According to HSE06, Cu₂HgGeS₄ [Pmn2₁] (at p = 12 GPa) has a lattice constant a of 7.440 Å, a lattice constant b of 6.252 Å, a lattice constant c of 6.122 Å, a density of 6.163 g/cm³ and a mean distance to the nearest neighbour of 2.215 Å. As measured, Cu2HgGeS4 (Pmn21) has a = 7.688, b = 6.556, c = 6.314 Å (X-ray powder diffraction, on the paper's own axes). As measured, Cu2HgGeS4 (high-temperature orthorhombic, Pmn21) at ambient pressure has a density of 5.5185 g/cm³ (calculated from X-ray cell).